Simulation summary

DFT (r2SCAN) gives V₄Sr₄O₁₁ (space group Pm, #6) an atomic volume of 12.3 Å3/atom.
r²SCAN+rVV10 predicts that SnY₄Se₂S (space group Imma, #74) has an atomic volume of 24.7 Å3/atom.
DFT (r2SCAN) predicts that V₂GdCs₃O₈ (space group P3̄m1, #164) has an atomic volume of 19.4 Å3/atom.
DFT (r2SCAN) gives MgCo4Al8 (space group I4/mmm) an atomic volume of 13.7 Å3/atom.
DFT (r2SCAN) predicts that Au₂La₃N (space group Cmcm, #63) has an atomic volume of 26.2 Å3/atom.
DFT (LDA) gives alpha-BiB3O6 (space group C2) (remark: doubtful: it relaxed to a cell whose proportions differ from the given one's by over 8%) an atomic volume of 10.5 Å3/atom. When it is measured, the volume is 11.13 Å³/atom (diffraction).
r²SCAN+D3(BJ) gives ScMg₂As₂ (space group P3̄m1, #164) (biaxially strained by -3% in the (101̄0) plane) an atomic volume of 19.7 Å3/atom.
DFT-PBEsol gives CrFeNd₂O₆ (space group P4/mmm, #123) an atomic volume of 10.8 Å3/atom.
r²SCAN+rVV10 predicts that Al₂MgSe₄ (space group P4̄2m, #111) has an atomic volume of 24.9 Å3/atom.
DFT-PBEsol gives Ni₃Cu₃Pt₂Co₄ (space group Pmm2, #25) ((1,1) superlattice) an atomic volume of 11.6 Å3/atom.
r²SCAN+U+rVV10 gives NaCuO (space group I4/mmm) an atomic volume of 14.7 Å3/atom. Experiment gives it a volume of 15.27 Å³/atom (diffraction).
DFT (r2SCAN) gives Pd₂Ca₄N (space group I4/mmm, #139) an atomic volume of 23.3 Å3/atom.
DFT (r2SCAN) gives AlZnHfSc (space group P4mm, #99) an atomic volume of 18.4 Å3/atom.
r²SCAN+rVV10 predicts that CuAl5Te8 (space group C2) has an atomic volume of 30.1 Å3/atom.
DFT-PBEsol gives Cs2TeBr3Cl3 (space group Cm) (remark: doubtful: it relaxed to a cell whose proportions differ from the given one's by over 8%) an atomic volume of 33.8 Å3/atom.
DFT-PBEsol predicts that AlLuMgO₄ (space group Imma, #74) (ε_[010] = +1%, uniaxial) has an atomic volume of 11.6 Å3/atom.